| Formula | Space group | Case | Functional | Remark | Result | observed |
|---|---|---|---|---|---|---|
| rhombohedral Ba8 Pd3 Pt1 | R-3m | - | r2SCAN+rVV10 | - | cell volume per atom 44.5 Å3/atom | - |
| PrFe4B4 | P42/n | - | r²SCAN | - | cell volume per atom 11.0 Å3/atom | - |
| CsMgP | P4/nmm | - | r²SCAN | - | r2SCAN phonon thermal conductivity in the a direction at 300 K from Boltzmann transport theory 4.47 W/m·K; b-axis lattice thermal conductivity at 300 K from the Boltzmann transport equation with r2SCAN 4.47 W/m·K; c-axis κ_lat at 300 K from first-principles Boltzmann transport (r²SCAN) 1.09 W/m·K; MFP below which phonons contribute 50% of κ_lat at 300 K (r²SCAN, BTE) 14.8 nm; κL (avg., isotopically pure, 300 K, r2SCAN-BTE) 3.38 W/m·K; proportion of heat-carrying phonon scattering due to four-phonon interactions in an r2SCAN BTE calculation at 300 K 11.6 % | - |
| rhombohedral Ag6 Al2 Zn3 | R-3m | - | r²SCAN | - | plasma frequency ωp 6.96 eV; RMS Fermi velocity 10.0 ×10⁵ m/s; resistivity–mean free path product (ρλ) 11.1 ×10⁻¹⁶ Ω m²; minimum plasma energy ħω_p 6.83 eV; highest plasma frequency ωp in any direction 7.21 eV; resistivity × MFP along the best axis 10.5 ×10⁻¹⁶ Ω m² | - |
| orthorhombic ordered In0.5Ga0.5N | Pna21 | - | HSE06 | - | hole density-of-states effective mass (HSE06) 2.04 m0; HSE06 hole complexity factor 1.7; HSE06 hole effective mass along the lightest direction 1.34 m0; mh* in the heaviest direction (HSE06) 1.54 m0; smallest HSE06 direct gap between the top two valence bands near the band edge 0.01 eV; assured Nv*K* for holes (HSE06) 1.7 | - |
| Ba2TiSi2O8 | P4bm | - | r²SCAN | - | ⟨V_Bader⟩(Ba) 24.5 Å^3; ⟨V_Bader⟩(Ti) 7.8 Å^3; ⟨V_Bader⟩(Si) 2.8 Å^3; ⟨V_Bader⟩(O) 16.0 Å^3 | - |
| SrY2H8 | P4/mmm | - | r²SCAN | - | computed energy gap 0.00 eV | - |
| orthorhombic Fe1 Sc1 Zn1 | Imma | - | r²SCAN | - | formation energy -0.20 eV per atom | - |
| monoclinic Co5 Cr3 O16 | Cm | - | r2SCAN+U | - | ⟨V_Bader⟩(Co) 6.9 Å^3; ⟨V_Bader⟩(Cr) 6.5 Å^3; ⟨V_Bader⟩(O) 11.2 Å^3 | - |
| rhombohedral Br6 Tl2 Zr1 | R-3 | Pb_Tl center, 1 in 8 | LDA | doubtful: it includes the strain energy of another functional's geometry | energy of substitution 1.07 eV | - |
| B3 beryllium telluride | - | - | first-order quasi-harmonic phonons in HSE06+D3 (with r2SCAN's k-mesh correction) | - | HSE06 volume at 300 K including vibrational effects 21.51 Å3/atom; fraction of the positive contribution to thermal expansion canceled by modes with negative Grüneisen parameters at 300 K (HSE06) 2 % | - |
| As2SO6(001) [P21212] with a SnTe(100) [Fm-3m] overlayer | - | - | r2SCAN+rVV10 | - | ideal work of separation (W_sep) 0.26 J/m2; shortest film–substrate distance 2.97 Å; interface dipole barrier 0.13 eV | - |
| rhombohedral Ag2 Au4 La1 Mg1 | R-3m | - | r²SCAN | - | worst-axis resistivity scaling figure of merit ρ0 × λ 22.3 ×10⁻¹⁶ Ω m² | - |
| NaRhGeO4 | Imma | - | r²SCAN | - | computed energy gap 1.92 eV | - |
| Ag | Fm-3m | - | PBEsol+D3(BJ) | - | computed energy gap 0.00 eV | band gap = 0 eV (a metal, no gap) |
| Pt2CuAl3 | P4/mmm | - | PET-OMAD-S (machine-learned potential) | - | cell volume per atom 13.9 Å3/atom | - |
| monoclinic calcium tellurite | P21 | - | r2SCAN+U, scaled to measurement | - | Mn²⁺ emission energy (r2SCAN+U) 1.68 eV | - |
| InGa2AlSb4 | P-42m | +2% biaxial strain in the (001) plane, other dimensions held | GW (G₀W₀@r2SCAN) | - | computed energy gap 0.51 eV | - |
| orthorhombic In1 La1 Mg1 Te3 | Cmcm | - | r2SCAN+rVV10 | - | shortest Mg–Te bond length 2.76 Å; shortest La–Te bond length 3.22 Å; shortest In–Te bond length 3.52 Å | - |
| Cs6MnFeO6 | P21 | - | r2SCAN+U | - | cell volume per atom 23.6 Å3/atom | - |
| NdNi2Sn2 | P4/nmm | - | r²SCAN | - | number of 5p electrons per tin atom in filled states 2.9; Sn 5p-band center vs. EF (occupied states) -3.05 eV | - |
| triclinic Br8 Na2 Nb1 Rb1 | P-1 | - | r2SCAN+rVV10 | - | shortest Nb–Br bond length 2.49 Å; shortest Na–Br bond length 2.72 Å; shortest Rb–Br bond length 3.46 Å | - |
| triclinic Ca1 F6 Sn2 | P-1 | F_i center, in the growth that favours it most | r2SCAN+rVV10 with HSE06 band edges | - | formation energy in the 0 charge state with the Fermi level at the valence band maximum 1.33 eV; formation energy in the -1 charge state with the Fermi level at the valence band maximum 2.93 eV | - |
| amorphous aluminum-oxygen (40 at.% Al and 60 at.% O) | - | V_O center, mean over sites | HSE06 | this method missed its lab check; a learned potential made the glass | unrelaxed charge transition level from E_VBM, +1 → +2 in the +1 geometry 1.74 eV; vertical (Franck–Condon) +1 → +2 transition level below the CBM 3.72 eV; unrelaxed charge transition level from E_VBM, +1 → 0 in the +1 geometry 5.38 eV; vertical (Franck–Condon) +1 → 0 transition level below the CBM 0.09 eV; unrelaxed charge transition level from E_VBM, 0 → +1 in the 0 geometry 1.21 eV; vertical (Franck–Condon) 0 → +1 transition level below the CBM 4.25 eV | - |